According to DFT-PBEsol, tetragonal AgCl8CuSc2 [P-4] ((110) in-plane biaxial strain of +4.5%) (remark: doubtful) has a hole effective mass mh* harmonically averaged over directions of 7.180 m0. In the lab, PtAl (cubic chiral B20 (FeSi type), P213) shows a resistivity of 51 μΩ cm (single crystal, 300 K, electrical transport). According to DFT-PBEsol, PtAl [R-3m] has a lowest Γ-point phonon frequency excluding acoustic modes (imaginary reported as negative) of 165.8 cm^-1, a phonon-induced electrical resistivity parallel to the basal plane at 300 K of 6.703 μΩ cm, a c-axis electron-phonon resistivity at 300 K of 3.441 μΩ cm, a dimensionless electron–phonon coupling λel-ph of 0.240 and an electron MFP at 300 K of 22.58 nm.